Calculated properties

When TiNb<sub>6</sub>Rh<sub>2</sub> (C2/m, no. 12) is calculated with r²SCAN, the mean atomic volume is 16.8 A^3/atom.
We ran r²SCAN+U on Mg<sub>2</sub>Co<sub>3</sub>O<sub>8</sub> (P-1, no. 2) and found that its phonon cut-off frequency ν<sub>max</sub> is 752 cm⁻¹, its highest zone-center longitudinal optical phonon frequency is 734 cm⁻¹, its average phonon wavenumber is 435 cm⁻¹, its Debye temperature from the mean phonon frequency is 834 K, its max. phononic bandgap width is 0 cm⁻¹ and its energy of zero-point lattice vibrations is 80.9 meV per atom.
We ran r²SCAN on Ca<sub>3</sub>Pt<sub>2</sub>Ge<sub>4</sub> (C2/m, no. 12) and found that its volume-normalized absorption cross section of a small nanosphere in water (400–700 nm) is 17 μm²/μm³ and its volume-normalized absorption cross section of a small nanosphere in water (700–1350 nm) is 5.6 μm²/μm³.
When free carriers (electrons) in Ca<sub>6</sub>Si<sub>2</sub>O (Fm-3m, no. 225) is calculated with HSE06 with spin–orbit coupling, the maximum PF/τ at 600 K with a Seebeck coefficient of at least 100 μV/K in magnitude is 12 ×10¹⁰ W/(m K² s) and the maximum PF/τ at 900 K with a Seebeck coefficient of at least 100 μV/K in magnitude is 22 ×10¹⁰ W/(m K² s).
When HfTiZn<sub>2</sub> (Fm-3m, no. 225) is calculated with rSCAN, the ΔH<sub>f</sub> is -0.22 eV/atom.
We ran r²SCAN on Zr2CoPdZn (P21/m) and found that its bulk modulus is 126 GPa.
We ran HSE06 with spin–orbit coupling on hexagonal ZrO (P-62m) and found that its Seebeck coefficient along a at zero doping and T = 300 K is -47 μV K⁻¹, its Seebeck coefficient along a at zero doping and T = 600 K is -69 μV K⁻¹, its Seebeck coefficient along a at zero doping and T = 900 K is -77 μV K⁻¹, its Seebeck coefficient along c at zero doping and T = 300 K is 148 μV K⁻¹, its Seebeck coefficient along c at zero doping and T = 600 K is 159 μV K⁻¹ and its Seebeck coefficient along c at zero doping and T = 900 K is 155 μV K⁻¹.
When AuIn<sub>5</sub>Te<sub>8</sub> (C2, no. 5) (at 300 kelvin) is calculated with r²SCAN+rVV10, the κ<sub>L</sub>,a is 0.92 W/mK, the lattice thermal conductivity along the b axis is 0.82 W/mK and the lattice thermal conductivity along [001] is 0.96 W/mK.
We ran Boltzmann equation in r²SCAN+rVV10 on MgZn<sub>2</sub>Se<sub>3</sub> (Imm2, no. 44) and found that its off-diagonal share of the lattice thermal conductivity at 300 K from r2SCAN Boltzmann transport is 0.80 %, its max-to-min anisotropy ratio of the phonon thermal conductivity at 300 K from r²SCAN BTE calculations is 1.16, its κ<sub>lat</sub> along the lowest-conductivity axis (T = 300 K, BTE, r²SCAN) is 12.81 W/mK, its mean phonon Γ/ω at 300 K (r2SCAN BTE) is 0.90 % and its average κ<sub>L</sub> at 300 K (BTE, r2SCAN) is 13.51 W/mK. As measured, MgZn2Se3 (alloy, P63mc) has a thermal conductivity of 2.287 W/(m K) (295 K, photopyroelectric calorimetry).
We ran r²SCAN on Ac3InGa5O14 (P321) and found that its partial DOS of In 5s states at E<sub>F</sub> per eV and In atom is 0.00, its partial DOS of In 5p states at E<sub>F</sub> per eV and In atom is 0.014, its partial DOS of Ga 4s states at E<sub>F</sub> per eV and Ga atom is 0.001, its partial DOS of Ga 4p states at E<sub>F</sub> per eV and Ga atom is 0.007, its partial DOS of Ac 6d states at E<sub>F</sub> per eV and Ac atom is 0.035 and its partial DOS of Ac 5f states at E<sub>F</sub> per eV and Ac atom is 0.034.
When ScLiSSe (R3m) is calculated with PBEsol on HSE06 bands with spin–orbit coupling, the electron mobility (directional average, 300 K) is 18.65 cm2/V·s, the basal-plane electron mobility at 300 K is 22.90 cm2/V·s, the electron mobility along the c axis at 300 K is 10.15 cm2/V·s, the direction-averaged hole drift mobility at 300 K is 56.61 cm2/V·s, the hole drift mobility μ<sub>p</sub> (⊥ c, T = 300 K) is 77.93 cm2/V·s and the hole mobility along the c axis at 300 K is 13.96 cm2/V·s.
When Sc<sub>3</sub>In<sub>3</sub>SnSe<sub>8</sub> (R-3m, no. 166) is calculated with r²SCAN, the density of electronic states g(E) within roughly 0.4 eV on either side of the Fermi level is 0.141 states/eV per atom.
We ran PBEsol on ZrPtGe (Pnma) (remark: doubtful: the average over energy may be far from the value at the Fermi level itself, and can even change the other way) and found that its density of electronic states g(E) within roughly 0.4 eV on either side of the Fermi level is 0.284 states/eV per atom.
We ran PET-MAD-S 1.6 (machine-learned potential) on ZrWSn<sub>2</sub>Se<sub>4</sub>S<sub>4</sub> (P-1, no. 2) and found that its mean atomic volume is 25.0 A^3/atom.
We ran r²SCAN on Pa(SeO3)2F (C2/c) and found that its E(VB) − E(VB−1) is 0.03 eV.
When Sm on Ba's site in Ba3HfF10 (Cmcm) (site 4c at 0 0.11 0.25) is calculated with r²SCAN with HSE06 band edges (remark: further charges may be stable), the FWHM at 300 K of the luminescence from hole capture by a centre of charge 0 is 0.73 eV.
We ran PBEsol on W<sub>2</sub>MoPt (Pmmm, no. 47) and found that its lowest zone-center optical phonon frequency (negative if imaginary) is 36.89 cm⁻¹.
When BaSc2S2Se2 (Cccm) is calculated with r²SCAN, the lowest zone-center optical phonon frequency (negative if imaginary) is 12.55 cm⁻¹, the mean electronic dielectric constant ε<sub>∞</sub> is 4.868 and the long-wavelength index of refraction (isotropic average) is 2.206.
When Au(100) on a Sr<sub>3</sub>P<sub>4</sub>(010) substrate is calculated with r²SCAN+rVV10 (remark: this method failed a lab check: work of separation), the interfacial work of separation is 1.29 J/m^2.
We ran PET-OMAD-S (machine-learned potential) on Cs<sub>4</sub>HgP<sub>2</sub> (R-3m, no. 166) and found that its lowest zone-center optical phonon frequency (negative if imaginary) is 30.22 cm⁻¹, its isotropic average of the lattice thermal conductivity tensor at 300 K is 0.644 W/mK, its lattice thermal conductivity perpendicular to the c axis at 300 K is 0.661 W/mK, its κ<sub>ph</sub> ∥ c at 300 K is 0.610 W/mK and its mean κ<sub>lat</sub> of the monoisotopic crystal at T = 300 K is 0.644 W/mK.
When Ba6PdSb2 (P-62m) is calculated with r²SCAN+rVV10, the plasma energy ħω_p is 1.73 eV, the Fermi-surface rms average of v<sub>F</sub> is 2.28 ×10⁵ m/s, the resistivity–mean free path product (ρλ) is 40.7 ×10⁻¹⁶ Ω m², the min. plasma freq. is 1.69 eV, the maximum Drude plasma frequency is 1.83 eV and the product of resistivity and electron mean free path along the most favourable axis is 35.5 ×10⁻¹⁶ Ω m².
We ran r²SCAN on BiMg<sub>2</sub>VO<sub>6</sub> (Cmcm, no. 63) and found that its Wulff shape elongation is 1.18, its flatness of the equilibrium crystal habit is 1.114, its percentage of total facet area from the dominant form in the equilibrium morphology is 33 %, its weighted surface energy of the Wulff shape is 0.84 J/m^2, its nanoparticle formation energy (size 5 nm) is -2.390 eV/atom and its Wadell sphericity of the Wulff polyhedron is 0.93.
We ran r²SCAN on Al<sub>4</sub>TiO<sub>8</sub> (C2/m, no. 12) (at 600 kelvin) and found that its percentage ratio of third-order to harmonic forces under classical thermal sampling is 18, its four-phonon percentage of the total scattering rate of heat-carrying phonons is 11 and its percentage of lattice thermal conductivity from wave-like tunnelling is 13.
We ran r²SCAN+rVV10 on amorphous Si91Sr9 oxynitride with 67% N (remark: a learned potential made the glass) and found that its dens. is 3.06 g cm⁻³.